{"formula": "hexagonal Al₃Zn₂Ba", "sg": "P6/mmm", "xc": "r2SCAN", "interband ε2 (3 eV)": 13, "interband ε2 (5 eV)": 3.7}
{"formula": "tetragonal KRbBr₂", "sg": "P4/mmm", "xc": "r2SCAN+rVV10", "formation energy [eV/atom]": -1.97}
{"formula": "tetragonal PdRhCa₂N", "sg": "P4/mmm", "xc": "r2SCAN", "mean Bader basin volume (Ca) [Å³]": 13.1, "mean Bader basin volume (Rh) [Å³]": 22.9, "mean Bader basin volume (Pd) [Å³]": 31.0, "mean Bader basin volume (N) [Å³]": 12.3}
{"formula": "orthorhombic Sn₃Ca₄Sr₃N₂", "sg": "Cmmm", "xc": "r2SCAN", "elastic constant (C11) [GPa]": 96.9, "elastic constant (C12) [GPa]": 29.5, "elastic constant (C13) [GPa]": 21.3, "elastic constant (C22) [GPa]": 80.0, "elastic constant (C23) [GPa]": 20.1, "elastic constant (C33) [GPa]": 104}
{"formula": "P63/mmc GaSe(0001) on P41212 TeO2(110)", "xc": "r2SCAN+rVV10", "work of separation [J/m²]": 0.183, "shortest distance across [Å]": 3.44, "interface dipole [eV]": 0.0608}
{"formula": "monoclinic TcCd₂I₈", "sg": "C2/m", "xc": "r2SCAN+rVV10", "mean Bader basin volume (Cd) [Å³]": 22.0, "mean Bader basin volume (Tc) [Å³]": 16.1, "mean Bader basin volume (I) [Å³]": 46.0}
{"formula": "orthorhombic Pr₂SiO₄Te", "xc": "r2SCAN", "bulk over shear modulus": 2.09, "longitudinal sound speed [km/s]": 5.42, "transverse sound speed [km/s]": 2.93, "mean sound speed [km/s]": 3.27, "Debye temperature [K]": 383, "minimum lattice thermal conductivity [W/(m K)]": 0.97}
{"formula": "AgCdGaTe3", "sg": "C2221", "xc": "r2SCAN+rVV10", "bulk modulus [GPa]": 46}
{"formula": "tetragonal TaZrScO₆", "sg": "P4₂nm", "xc": "r2SCAN", "theoretical least direct gap with spin-orbit coupling [eV]": 3.86}
{"formula": "tetragonal In₂AgNi₂", "sg": "P4/mbm", "xc": "r2SCAN", "absorption of a small sphere in water (400 to 700 nm) [μm²/μm³]": 15, "absorption of a small sphere in water (700 to 1350 nm) [μm²/μm³]": 6.9}
{"formula": "orthorhombic GaSc₂N₃", "sg": "Cmc2₁", "xc": "r2SCAN", "density [g/cm³]": 4.41, "energy above competing phases [meV/atom]": 200, "cohesive energy [eV/atom]": 5.68}
{"formula": "CdZnSe2", "sg": "Pmn21", "case": "holes", "xc": "r2SCAN + SOC", "highest power factor over relaxation time (with a coefficient of at least 100 microvolt per K, 300 K) [×10¹⁰ W/(m K² s)]": 4.2}
{"formula": "hexagonal Bi₂ZrY₂Se(112̄0) surface", "sg": "P6₃/mmc", "xc": "r2SCAN", "surface energy [J/m2]": 0.85}
{"formula": "GdAg2In", "sg": "P4/mmm", "case": "P4/mmm order with 67% unlike pairs", "expt.": "GdAg2In (Fm-3m): volume 21.12 Å³/atom (diffraction)", "xc": "PBEsol", "volume [Å³/atom]": 21.4}
{"formula": "Ra3Ge2Po6", "sg": "R-3c", "xc": "r2SCAN", "density [g/cm³]": 7.02, "energy above competing phases [meV/atom]": 28, "cohesive energy [eV/atom]": 3.24}
{"formula": "tetragonal GaCu₂LaSi", "sg": "P4/nmm", "xc": "r2SCAN", "superconducting temperature at other mu star (0.10) [K]": 0.76, "superconducting temperature at other mu star (0.16) [K]": 0.12}
{"formula": "tetragonal Ga₇Ag₁₆TlB₈Se₃₂(110) surface", "sg": "I4̄", "xc": "r2SCAN", "surface energy [J/m2]": 0.28}
{"formula": "tetragonal Zn₃NiZr₄", "sg": "P4/mmm", "xc": "r2SCAN", "mean Bader charge (Zr) [e]": 1.16, "mean Bader charge (Ni) [e]": -1.37, "mean Bader charge (Zn) [e]": -1.09}
{"formula": "orthorhombic GeTe", "sg": "Pnma", "expt.": "GeTe (rhombohedral, R3m): bulk modulus 38.7 GPa (ceramic, 300 K, derived from ultrasonic sound velocities)", "xc": "r2SCAN+rVV10", "highest mode slope [cm-1/GPa]": -2.8, "highest mode Gruneisen parameter": -0.33, "least Gruneisen parameter of modes from 50 cm-1": -1.0, "bulk modulus [GPa]": 22}
{"formula": "orthorhombic SrO₃(100) surface", "sg": "Aea2", "case": "d_slab = 14.7 Å", "xc": "r2SCAN", "surface ionization energy [eV]": 4.31}
{"formula": "Ga2Al3N3P2", "sg": "R3m", "xc": "PBEsol", "lowest optical phonon at the zone centre (negative if imaginary) [cm⁻¹]": 63.24}
{"formula": "CaTiGeO5", "sg": "C2/c", "xc": "MS2", "remark": "doubtful: it includes the strain energy of another functional's geometry", "formation energy [eV/atom]": -2.76}
{"formula": "amorphous W60Si20N20", "xc": "r2SCAN", "remark": "a learned potential made the glass", "harmonic heat capacity (500 K) [J/(g K)]": 0.196, "harmonic heat capacity (600 K) [J/(g K)]": 0.200}
{"formula": "wurtzite InAs(101̄0) surface", "case": "InAs termination above InAs, from the bulk band edges", "expt.": "InAs (phase not stated): surface electron affinity 4.9 eV (vacuum-cleaved surface)", "xc": "r2SCAN+rVV10", "surface electron affinity [eV]": 4.88}